First-principles data

NaCrSe2 [R-3m] by r2SCAN+rVV10 -> cell volume per atom 20 Å3/atom; vs experimental value: volume = 20.34 Å³/atom (4 K, diffraction)
B1 lead monosulfide, at a pressure of 1 GPa by DFT-LDA -> cell volume per atom 25 Å3/atom; vs experimental value: PbS (Fm-3m) at ambient pressure: volume = 25.98 Å³/atom (200 K, diffraction)
MgB2SnO6 [R-3] by DFT (PBEsol) -> cell volume per atom 10 Å3/atom; vs experimental value: volume = 9.55 Å³/atom (diffraction)
Ca3Mg3Sb4 [R3m] by r2SCAN meta-GGA -> cell volume per atom 30 Å3/atom
IrSeBr [P-3m1] by r2SCAN meta-GGA -> cell volume per atom 24 Å3/atom
Rb [Im-3m], +1.6% biaxial strain in the (111) plane by vdW-DF-cx -> cell volume per atom 74 Å3/atom; vs experimental value: unstrained Rb (Im-3m): volume = 88.70 Å³/atom (90 K, diffraction)
LaSi2 [I4/mmm] by PET-OMat-S (machine-learned potential) -> cell volume per atom 26 Å3/atom
zinc metavanadate [I41/amd] by r2SCAN+U -> cell volume per atom 23 Å3/atom; vs experimental value: ZnV2O6 (C2): volume = 11.07 Å³/atom (diffraction)